DFT results

When Ruddlesden–Popper Ru2Sr3O7 (I4/mmm) is calculated with PBEsol+DMFT at 600 K, paramagnetic, the mass enhancement by DMFT is 2.8, the electronic heat capacity coefficient γ by DMFT, per formula unit is 63.0 mJ/(mol K²), the largest instantaneous local moment along one axis by DMFT is 1.85 μB, the paramagnet's largest lasting local moment along one axis by DMFT is 1.2 μB and the paramagnet's gap by DMFT is 0.0 eV. Experimentally, Ru2Sr3O7 (Ccce) has a Sommerfeld coefficient of 220 mJ/(mol K²) (by heat capacity).